Calculated properties

When NaLaS4 in P4/nbm is calculated with HSE06 hybrid DFT, the calculated least direct gap is 2.70 eV.
When SnCd2F6 in P-31m is calculated with HSE06 hybrid DFT, the calculated least direct gap is 3.89 eV.
We ran HSE06 hybrid DFT on CsAgCdTe2 in I-4m2 and found that its calculated least direct gap is 1.86 eV.
When In2LiSbSe2 in I-4m2 is calculated with HSE06 hybrid DFT, the calculated least direct gap is 0.80 eV and the calculated band gap with spin-orbit coupling is 0.60 eV.
When ZnP4 in P21/c is calculated with HSE06 hybrid DFT, the calculated least direct gap is 0.74 eV.
When InZn2NaTe4 in I-42m is calculated with HSE06 hybrid DFT, the calculated least direct gap is 1.92 eV.
When Sn2IrRhTa2 in P-4m2 is calculated with HSE06 hybrid DFT, the calculated least direct gap is 1.71 eV.
We ran HSE06 hybrid DFT on scheelite-type W2BiNaO8 in I-4 and found that its calculated least direct gap is 4.70 eV. Experiment gives W2BiNaO8 (alloy, I41/a) a band gap of 3.47 eV (optical absorption).
When Si2NH3O4 in R3 is calculated with HSE06 hybrid DFT, the calculated least direct gap is 6.62 eV, the density is 2.28 g/cm³ and the energy above competing phases is 45 meV/atom.
When NbScSrBaO6 in F-43m is calculated with HSE06 hybrid DFT, the calculated least direct gap is 4.30 eV, the density is 5.64 g/cm³ and the energy above competing phases is 14 meV/atom.
When scheelite LuLiF4 is calculated with HSE06 hybrid DFT, the calculated least direct gap is 10.12 eV. In experiments on it, the band gap is 11.0 eV (scheelite).
We ran HSE06 hybrid DFT on WSr3O6 in P21/c and found that its calculated least direct gap is 4.74 eV.
We ran r2SCAN+rVV10 on Ga2SiAsSe2 in P3m1 and found that its calculated least direct gap is 1.59 eV.
We ran r2SCAN+U on MnLiRbI4 in I-4 and found that its calculated least direct gap is 3.66 eV.
We ran HSE06 hybrid DFT on demicheleite-(Br) (BiSBr) in Pnma and found that its calculated least direct gap is 2.82 eV. In experiments on BiSBr (Pnma), the smallest direct gap is 2.03 eV (film, photothermal deflection spectroscopy).
When Sn3Na2Br8 in C2/m is calculated with r2SCAN+rVV10, the calculated least direct gap is 0.74 eV.